Formula; Space group; Case; Theory; Remark; Result; experimental value
BaSrAg2Se2F2; No. 99; p-type transport; HSE06 with spin–orbit coupling; -; "maximum PF/τ at 300 K 6.4 ×10¹⁰ W/(m K² s); maximum PF/τ at 600 K 19 ×10¹⁰ W/(m K² s); maximum PF/τ at 900 K 31 ×10¹⁰ W/(m K² s)"; -
CuGa3As2Te2; No. 115; point defect Si_Ga, Wyck. 1d, x/a = 0, y/b = 0, z/c = 0.5; HSE06 hybrid DFT; -; "charge-state transition level (+/0) referenced to the VBM 0.93 eV; charge-state transition level (+/0) under the CBM 0.00 eV"; -
Li2SnSe3; Cc; holes; HSE06 with spin–orbit coupling; -; "maximum PF/τ at 300 K 4.9 ×10¹⁰ W/(m K² s); maximum PF/τ at 600 K 14 ×10¹⁰ W/(m K² s); maximum PF/τ at 900 K 21 ×10¹⁰ W/(m K² s)"; -
CuScSeS; No. 12; temperature: 300 K; r2SCAN meta-GGA; -; "lattice contribution to the thermal conductivity 3.2 W/mK; κ_L (isotopically pure) 3.2 W/mK; lattice thermal conductivity at a grain size of 100 nm 1.9 W/mK; phonon thermal diffusivity D_ph 1.6 mm²/s; C_V/V 1.96 MJ/(m³ K); heat-capacity-weighted anharmonic phonon linewidth as a percentage of frequency 3.2"; -
Pb3CdSe4; No. 12; -1.5% (010) biaxial strain; DFT-LDA; -; theoretical bandgap 0.64 eV; -
layered monoclinic GeS2; -; point defect H_i; r2SCAN+rVV10 with HSE06 band edges; -; "charge-state transition level (+/-) referenced to the VBM 2.17 eV; charge-state transition level (+/-) under the CBM 1.30 eV"; -
SnNb3S6; No. 182; n-type carriers; r2SCAN with spin–orbit coupling; The undoped crystal's own electrons and holes change the coefficient by 10 μV/K or more up to 10²¹ per cm³ at 300 K, up to 10²¹ at 600 K and up to 10²¹ at 900 K, and the second set's often at heavier doping and lower temperature too. Those values, of which some even have their sign reversed, hang on the overlap, and on giving electrons and holes the same relaxation time. r2SCAN can close a real gap. HSE06 gives these bands no gap; "Seebeck coefficient at 600 K and a carrier concentration of 1e+18 cm⁻³ 28 μV/K; Seebeck coefficient at 600 K and a carrier concentration of 1e+19 cm⁻³ 28 μV/K; Seebeck coefficient at 600 K and a carrier concentration of 1e+20 cm⁻³ 29 μV/K; Seebeck coefficient at 600 K and a carrier concentration of 1e+21 cm⁻³ 36 μV/K"; -
Li8As2Se; Immm; -; r2SCAN meta-GGA; -; "ΔE_hull 38 meV atom⁻¹; atomization energy per atom 2.85 eV atom⁻¹; D_calc 2.78 g/cc"; -
Y6RhIn2; P-62m; neutral Y vacancy (14-fold site), 27-atom cell; r2SCAN meta-GGA; -; "mean outward relaxation of the nearest neighbours around the defect -0.279 Å; maximum host-atom displacement Δr_max 0.525 Å"; -
Ti2WCu; P4/mmm; -; GGA-PBEsol; -; Debye temperature (elastic) 338.8 K; -
BaTi2Nb2O6; P4/mmm; -; HSE06 hybrid DFT; -; theoretical bandgap 0.00 eV; -
MnPdPtGa; No. 119; -; r2SCAN meta-GGA; -; "minimum Mn–Pd interatomic distance 2.68 Å; minimum Mn–Pt interatomic distance 2.68 Å; minimum Pd–Ga interatomic distance 2.68 Å"; -
YbPt3; No. 221; point defect Fe_Pt, substituted fraction x = 1/24; r2SCAN+SOC; 4f moments left out; "density of electronic states g(E) within roughly 0.4 eV on either side of the Fermi level 0.699 states/eV per atom; cell spin magnetic moment 4.536 μB; largest local spin magnetic moment μ_spin 3.349 μB; magnitude of the largest atomic orbital magnetic moment 0.076 μB"; -
CdPbO3; R-3; -; r2SCAN meta-GGA; without LO-TO splitting; highest phonon wavenumber at q = 0 (without LO–TO splitting) 547 cm⁻¹; -
Ag7Zn2GaSn2; No. 65; -; r2SCAN meta-GGA; -; "orbital-resolved DOS at E_F for Ag 4d (eV⁻¹ per Ag atom) 0.055; orbital-resolved DOS at E_F for Zn 3d (eV⁻¹ per Zn atom) 0.008; orbital-resolved DOS at E_F for Ga 4s (eV⁻¹ per Ga atom) 0.14; orbital-resolved DOS at E_F for Ga 4p (eV⁻¹ per Ga atom) 0.56; orbital-resolved DOS at E_F for Sn 5s (eV⁻¹ per Sn atom) 0.064; orbital-resolved DOS at E_F for Sn 5p (eV⁻¹ per Sn atom) 0.64"; -
Tl3AsSe3; R3m; -; PBE0; -; "modulus of elasticity in shear (isotropic) 4.10 GPa; isotropic Young's modulus 11.2 GPa; isotropic Poisson ratio ν 0.369; c11 20.2 GPa; c12 11.2 GPa; c13 11.8 GPa"; C11 33.9 GPa (acoustic velocity)
KNa2VBr6; No. 146; -; r2SCAN+U+rVV10; -; "average Bader charge of K 0.84 e; average Bader charge of Na 0.88 e; average Bader charge of V 1.67 e; average Bader charge of Br -0.71 e"; -
Mg3NiRh2In3; No. 189; -; r2SCAN meta-GGA; -; "elastic modulus c11 165 GPa; elastic modulus c12 91.8 GPa; elastic modulus c13 69.8 GPa; elastic modulus c33 118 GPa; elastic modulus c44 42.2 GPa"; -
Cu3SbSe4; No. 121; point defect Co_Sb, substituted fraction x = 1/4; GGA-PBEsol; -; "density of electronic states g(E) within roughly 0.4 eV on either side of the Fermi level 0.472 states/eV per atom; spin polarisation near the Fermi level -0.63 %; cell spin magnetic moment 0.909 μB; largest local spin magnetic moment μ_spin 0.927 μB"; -
CaCu2F6; C2/m; -; r2SCAN meta-GGA; -; "elastic modulus c11 66.3 GPa; elastic modulus c12 33.0 GPa; elastic modulus c13 38.2 GPa; elastic modulus c22 175 GPa; elastic modulus c23 35.1 GPa; elastic modulus c33 81.5 GPa"; -
C17H14CuN3S; P-1; -; r2SCAN+rVV10; -; mean atomic volume 9.7 Å³ per atom; -
Li7O2Cl3; No. 139; at a pressure of 3 GPa; r2SCAN meta-GGA; -; static ε_r 13.5; -
AuSn5Sb4; No. 139; -; SG4; doubtful: it includes the strain energy of another functional's geometry; heat of formation -0.06 eV atom⁻¹; -
ScNb2C3; Pnma; -; r2SCAN meta-GGA; -; "scandium 3d occupation number per atom 1.9; niobium 4d occupation number per atom 3.8; carbon 2p occupation number per atom 3.3; mean energy of the filled carbon 2p states measured from the Fermi level -3.53 eV"; -
LiCaGaF6; No. 149; -; PET-MAD-S 1.6+D3(BJ) (machine-learned potential); -; "Voigt–Reuss–Hill shear modulus 37.06 GPa; Young's modulus (Voigt–Reuss–Hill average) 95.03 GPa; c11 120.6 GPa; c12 48.13 GPa; c13 53.72 GPa; c33 102.5 GPa"; -
BaTiN2; No. 122; at a pressure of 5 GPa; r2SCAN meta-GGA; -; mean atomic volume 16.3 Å³ per atom; -
Na4LiAt5; No. 166; -; r2SCAN with spin–orbit coupling; -; "valence-band spin-splitting energy 0.00 meV; valence-band linear Rashba/Dresselhaus spin-splitting coefficient 0.00 eV Å; spin splitting of the conduction band 0.00 meV; conduction-band spin-splitting coefficient α 0.00 eV Å"; -
DyPdSb; No. 186; -; r2SCAN meta-GGA; -; mean atomic volume 22.4 Å³ per atom; -
(0001)-oriented Ti2Co3Ga surface; No. 164; terminated by Ga over Co; r2SCAN meta-GGA; -; WF 4.91 eV; -
YAs3O9; Cc; -; r2SCAN with spin–orbit coupling; -; r2SCAN band gap with spin-orbit coupling 4.22 eV; -
CuZnPtO4; No. 74; -; r2SCAN meta-GGA; -; "Pugh's ratio B/G 3.26; P-wave velocity V_P 5.37 km/s; transverse speed of sound 2.51 km/s; average elastic wave velocity v_m 2.82 km/s; θ_Debye 377 K; minimum lattice contribution to the thermal conductivity 1.2 W/mK"; -
GaAlN2; No. 26; point defect N_i; r2SCAN with HSE06 band edges; further charges may be stable; emission FWHM at 300 K for hole capture in charge state 0 0.79 eV; -